Calculated properties

## fct FePt
EAM (force field) results
remark: without LO-TO splitting
maximum zone-center phonon frequency (no LO-TO splitting): 232 cm^-1

## LiI [P-3m1]
r²SCAN+D3(BJ) results
remark: without LO-TO splitting
maximum zone-center phonon frequency (no LO-TO splitting): 297 cm^-1
observed: LiI (Fm-3m): highest zone-centre phonon 144 cm⁻¹ (film, far-infrared transmission)

## InB4NP4 [R3m]
GFN1-xTB (tight binding) results
remark: without LO-TO splitting
maximum zone-center phonon frequency (no LO-TO splitting): 854 cm^-1

## In2AlGaAs2Sb2 [Pm, no. 6], ε_biax = -1.5% in the (001) plane
r2SCAN results
remark: without LO-TO splitting
maximum zone-center phonon frequency (no LO-TO splitting): 337 cm^-1

## TaVNi12In2 [I4/mmm]
PET-OMat-S (machine-learned potential) results
remark: without LO-TO splitting
maximum zone-center phonon frequency (no LO-TO splitting): 270 cm^-1

## LaRuZnB2 [I-4m2, no. 119]
PBEsol results
remark: without LO-TO splitting
maximum zone-center phonon frequency (no LO-TO splitting): 491 cm^-1

## Fe6Co2N [I4/mmm]
MACE-MPA-0 (machine-learned potential) results
remark: without LO-TO splitting
maximum zone-center phonon frequency (no LO-TO splitting): 779 cm^-1

## RuSi [Immm, no. 71]
r2SCAN results
remark: without LO-TO splitting
maximum zone-center phonon frequency (no LO-TO splitting): 492 cm^-1